Values from experiment

| compound | conventional cell volume, measured |
|---|---|
| MgAl2O4 (Fd-3m, Z = 8, diffraction) | 527.6 Å³, or 9.42 Å³ per atom |
| SmPt2Si2 (tetragonal CaBe2Ge2 type, P4/nmm, 10 atoms per cell, single crystal, 300 K, single-crystal X-ray diffraction) | 173 Å³, or 17.30 Å³ per atom |
| RbScO2 (P63/mmc, 8 atoms per cell, diffraction) | 117 Å³, or 14.63 Å³ per atom |
| Li2GaAu (F-43m, Z = 4) | 236.9 Å³, or 14.81 Å³ per atom |
| LiCl (rock-salt, Fm-3m, 8 atoms per cell, 353 K, salt in PDMS foam, dry N2, after 30 min hold, in situ XRD) | 137.5 Å³, or 17.18 Å³ per atom |
| Tl3FeCl5 (Cs3CoCl5 type, I4/mcm, Z = 4, powder, X-ray diffraction) | 1040 Å³, or 28.89 Å³ per atom |
| Tm3Rh2In4 (P-6, Z = 1, Guinier powder XRD) | 194.2 Å³, or 21.57 Å³ per atom |
| TiCu (γ, tetragonal, P4/nmm, Z = 2, X-ray powder diffraction) | 57.9 Å³, or 14.47 Å³ per atom |
| Nd3CoGe2 (Pnma, Z = 4, polycrystal, 2 K, neutron powder diffraction) | 569.1 Å³, or 23.71 Å³ per atom |
| Li2Sm2Ge3 (Cmcm, Z = 4, 200 K, diffraction) | 553.1 Å³, or 19.75 Å³ per atom |
| Th7Ni3 (P63mc, Z = 2, diffraction) | 524.5 Å³, or 26.23 Å³ per atom |
| Dy3Ni6Ga2 (Ce3Ni6Si2 type, Im-3m, Z = 4) | 696 Å³, or 15.82 Å³ per atom |
| Ti4Fe2O (Fe3W3C type (E9_3), Fd-3m, Z = 16, X-ray diffraction) | 1442 Å³, or 12.88 Å³ per atom |
| NdB4Ir4 (P42/n, 18 atoms per cell, diffraction) | 230.5 Å³, or 12.81 Å³ per atom |
| GdCd (Pm-3m, Z = 1, powder, X-ray diffraction) | 52.73 Å³, or 26.37 Å³ per atom |
| CuCr2Se4 (spinel, Fd-3m, 56 atoms per cell, normal spinel) | 1111 Å³, or 19.84 Å³ per atom |
| Ga2Gd (AlB2 type, P6/mmm, Z = 1) | 63.89 Å³, or 21.30 Å³ per atom |
| Ba3Cd2Sb4 (C2/m, Z = 2, 120 K, diffraction) | 617.5 Å³, or 34.31 Å³ per atom |
| Ca5Sb3 (P63/mcm, Z = 2, diffraction structure determination) | 496.2 Å³, or 31.02 Å³ per atom |
| CuSbYb (GaGeLi type, P63mc, Z = 2) | 137.2 Å³, or 22.87 Å³ per atom |
| IrTe (NiAs type, P63/mmc, 4 atoms per cell, 298 K) | 72.37 Å³, or 18.09 Å³ per atom |
| DyMn6Ge6 (P6/mmm, 13 atoms per cell) | 193.2 Å³, or 14.86 Å³ per atom |
| NdS (NaCl type, Fm-3m, 8 atoms per cell) | 183.3 Å³, or 22.92 Å³ per atom |
| BaCuF4 (Cmc21, 24 atoms per cell) | 347.2 Å³, or 14.46 Å³ per atom |